{"formula": "MgGeN2", "sg": "R-3m, rhombohedral", "xc": "r2SCAN", "remark": "doubtful: it includes the strain energy of another functional's geometry", "formation energy from the elements [eV/atom]": -0.54}
{"formula": "antifluorite Li2Se", "sg": "Fm-3m, cubic", "xc": "PBEsol", "calculated electronic band gap [eV]": 2.81}
{"formula": "CrTiCl4", "sg": "C2/c", "xc": "r2SCAN+U+rVV10", "net spin moment [μ_B/atom]": 0.00}
{"formula": "NaCoPO4", "sg": "Pnma, orthorhombic", "xc": "r2SCAN+U", "mean atomic volume [A^3/atom]": 10.8, "measured": "NaCoPO4 (P21/c): volume 13.75 Å³/atom (150 K, diffraction)"}